Zr4CSb2As (P-3m1) by DFT-r2SCAN => E_form -0.95 eV/atom
monoclinic wolframite-type CuWO4 (P2/c), +3% biaxial strain in the (010) plane by DFT-HSE06 (remark: not the ground state) => theoretical electronic band gap 2.99 eV [measured: unstrained CuWO4 (triclinic, wolframite-related, P-1): band gap 2.3 eV (300 K, optical absorption)]
Ba3ZnPtO6 (R-3c), Zn on Ba's site, in the growth that favours it most by r2SCAN with HSE06 band edges (remark: further charges may be stable) => formation energy E_f of the defect with charge +1 for a Fermi level at the top of the valence band 1.17 eV, formation energy E_f of the defect with charge 0 for a Fermi level at the top of the valence band 1.71 eV
Ba2MoO5 (Pna21) by DFT-r2SCAN => peak electromechanical coupling k² of the shear thickness mode 9.7 %, maximum effective transverse piezoelectric stress constant of a clamped thin film 1.16 C/m², highest figure of merit for piezoelectric energy harvesting 5.1 GPa
orthorhombic SnBeAsP (I2_12_12_1) by DFT-r2SCAN => vibrational contribution to the free energy at 50 K 50 meV atom⁻¹, vibrational contribution to the free energy at 100 K 47 meV atom⁻¹, vibrational contribution to the free energy at 200 K 34 meV atom⁻¹, vibrational contribution to the free energy at 298 K 12 meV atom⁻¹, vibrational contribution to the free energy at 600 K -96 meV atom⁻¹, vibrational contribution to the free energy at 1000 K -295 meV atom⁻¹
SrCu2GeSe4 (Ama2) by DFT-r2SCAN (remark: without LO-TO splitting) => maximum zone-center phonon frequency (no LO-TO splitting) 280 cm⁻¹
orthorhombic ZnCaOSe (Pnma) by DFT-r2SCAN => nearest-neighbour Zn–O distance 1.92 Å, nearest-neighbour Ca–O distance 2.28 Å, nearest-neighbour Zn–Se distance 2.49 Å
orthorhombic Al2Sr3 (Cmmm) by DFT-r2SCAN => CIE 1976 lightness 76, CIELAB a* 0.00, b* value -1, metric chroma C*ab 1
tetragonal AlGaBeSe4 (I-4), under biaxial strain of +1.6% in the (001) plane, other dimensions fixed by PET-OMAD-S (machine-learned potential) => minimum optical phonon frequency ω_min at the Γ point (imaginary modes negative) 88.91 cm⁻¹
orthorhombic CdGaInO4 (Imma) by DFT-PBEsol => minimum optical phonon frequency ω_min at the Γ point (imaginary modes negative) 94.26 cm⁻¹, orientation-averaged phonon thermal conductivity at 300 K 11.39 W m-1 K-1, lattice thermal conductivity (κxx + κyy + κzz)/3 at 300 K with one isotope per element 11.50 W m-1 K-1
monoclinic Bi2K5F12 (C2/m) by DFT-r2SCAN => transport spin polarisation -52 %
monoclinic Ge2ZrF8 (C2/m), isolated sheet, 2-layer by HISS => surface electron affinity (EA) 1.71 eV